{"compound": "La3Pt2CuIn3", "space_group": "P-62m, no. 189", "system": "[0001]–[1-100] shear strain: +4.5%", "method": "HSE", "density of states within about 0.2 eV of the Fermi energy [states/eV per atom]": 0.474, "E_strained − E_unstrained [meV per atom]": 7.350, "shear stress [GPa]": 2.212}
{"compound": "TaNiAl", "space_group": "Imma", "method": "HSEsol", "density of states within about 0.2 eV of the Fermi energy [states/eV per atom]": 0.585}
{"compound": "WO2", "space_group": "Fm-3m, no. 225", "method": "MS2", "density of states within about 0.2 eV of the Fermi energy [states/eV per atom]": 1.513, "mean Fermi velocity ⟨vF⟩ [10⁵ m/s]": 1.970}
{"compound": "MoCo3Si5", "space_group": "P3m1, no. 156", "method": "r2SCAN+rVV10", "density of states within about 0.2 eV of the Fermi energy [states/eV per atom]": 0.211}
{"compound": "ScZr2Au3Al3", "space_group": "Amm2, no. 38", "method": "r2SCAN-L", "density of states within about 0.2 eV of the Fermi energy [states/eV per atom]": 0.417}
{"compound": "CrO", "space_group": "P4_2/mmc, no. 131", "method": "WC", "remark": "not the ground state", "density of states within about 0.2 eV of the Fermi energy [states/eV per atom]": 0.498, "mean Fermi velocity ⟨vF⟩ [10⁵ m/s]": 3.044, "spin polarisation of the electronic states near the Fermi level [%]": 34.26, "largest on-site spin moment [μB]": 3.083}
{"compound": "NiPtBi2", "space_group": "P-3m1", "system": "(11-20) surface, 10.7 Å film", "method": "mBEEF", "density of states within about 0.2 eV of the Fermi energy [states/eV per atom]": 0.543}
{"compound": "L12 Mn3Ge", "system": "biaxial ε∥ = -1%, (001) plane", "method": "HSE", "density of states within about 0.2 eV of the Fermi energy [states/eV per atom]": 0.581, "spin polarisation of the electronic states near the Fermi level [%]": -54.87, "largest on-site spin moment [μB]": 4.321, "experiment": "unstrained Mn3Ge (Pm-3m): ordered moment 0.87 μB (powder, for Mn, saturation magnetisation per Mn)"}
{"compound": "NbMoSi4", "space_group": "C2/m", "system": "at 6 GPa", "method": "r2SCAN+D3(BJ)", "density of states within about 0.2 eV of the Fermi energy [states/eV per atom]": 0.255}
{"compound": "Hf5In3", "space_group": "P4/mmm", "system": "(110) surface, 8.7 Å film", "method": "r²SCAN", "density of states within about 0.2 eV of the Fermi energy [states/eV per atom]": 1.036}
{"compound": "AgPd5", "space_group": "C2/m", "method": "r²SCAN", "density of states within about 0.2 eV of the Fermi energy [states/eV per atom]": 1.581}
{"compound": "TiV2CrC4", "space_group": "R3m, no. 160", "system": "(0001) biaxial strain, ε∥ = +1.5%, ε⊥ = 0", "method": "vdW-DF2", "density of states within about 0.2 eV of the Fermi energy [states/eV per atom]": 0.608}
{"compound": "Au3Zn", "space_group": "I4/mmm, no. 139", "method": "GGA-PBEsol", "density of states within about 0.2 eV of the Fermi energy [states/eV per atom]": 0.309, "mean Fermi velocity ⟨vF⟩ [10⁵ m/s]": 10.96, "direction-averaged ωp [eV]": 8.050, "basal-plane Drude plasma energy ħω_p [eV]": 7.593, "Drude plasma frequency for light polarized along c [eV]": 8.893, "ρ0λ averaged over transport directions [10⁻¹⁶ Ω m²]": 8.976}
{"compound": "ZrTaSnS6", "space_group": "Cm, no. 8", "system": "biaxial ε∥ = +1%, (001) plane", "method": "LDA", "density of states within about 0.2 eV of the Fermi energy [states/eV per atom]": 0.284}
{"compound": "ZrSc3N4", "space_group": "Pm-3m, no. 221", "method": "GGA-PBEsol", "density of states within about 0.2 eV of the Fermi energy [states/eV per atom]": 0.141, "polycrystalline shear modulus in the Voigt-Reuss-Hill approximation [GPa]": 176.8, "VRH Young's modulus [GPa]": 422.8, "C11 [GPa]": 481.8, "C12 [GPa]": 106.0, "C44 [GPa]": 169.9}
{"compound": "In3NPAs", "space_group": "P3m1, no. 156", "system": "under an applied pressure of 1 GPa", "method": "HSE", "density of states within about 0.2 eV of the Fermi energy [states/eV per atom]": 0.076}
{"compound": "ordered Zr1.5Ti1.5Ir", "space_group": "R32, no. 155", "method": "PBEsol+SOC", "density of states within about 0.2 eV of the Fermi energy [states/eV per atom]": 1.234}
{"compound": "Hf3Pd2NiGaAl2", "system": "slab cut parallel to the (010) plane, film thickness ca. 12 Å, Miller–Bravais indices {10-10} in the hexagonal parent, Cu substitution at the outermost Pd positions", "method": "r²SCAN", "density of states within about 0.2 eV of the Fermi energy [states/eV per atom]": 0.590}
{"compound": "MgNb2Ir3(110) slab", "space_group": "P4/mmm, no. 123", "system": "thickness t = 4.1 Å", "method": "r2SCAN+SOC", "remark": "doubtful", "density of states within about 0.2 eV of the Fermi energy [states/eV per atom]": 0.702}
{"compound": "Sr2Pd3In", "space_group": "R-3m, no. 166", "method": "rVV10", "density of states within about 0.2 eV of the Fermi energy [states/eV per atom]": 0.444}
{"compound": "CuAgF2", "space_group": "Pmma, no. 51", "method": "r²SCAN", "density of states within about 0.2 eV of the Fermi energy [states/eV per atom]": 0.741}
{"compound": "SrPt3In2", "space_group": "P6/mmm, no. 191", "method": "GGA-PBEsol", "density of states within about 0.2 eV of the Fermi energy [states/eV per atom]": 0.289, "polycrystalline shear modulus in the Voigt-Reuss-Hill approximation [GPa]": 59.54, "VRH Young's modulus [GPa]": 153.8, "C11 [GPa]": 186.0, "C12 [GPa]": 62.30, "C13 [GPa]": 93.25}
{"compound": "Sn3S5Se", "space_group": "P3m1, no. 156", "system": "fixed V3S5Se cell", "method": "rVV10+SOC", "density of states within about 0.2 eV of the Fermi energy [states/eV per atom]": 0.347}
{"compound": "Mg2ScCrO6", "space_group": "C2/m, no. 12", "method": "r²SCAN", "density of states within about 0.2 eV of the Fermi energy [states/eV per atom]": 0.119, "spin polarisation of the electronic states near the Fermi level [%]": 100, "largest on-site spin moment [μB]": 1.350}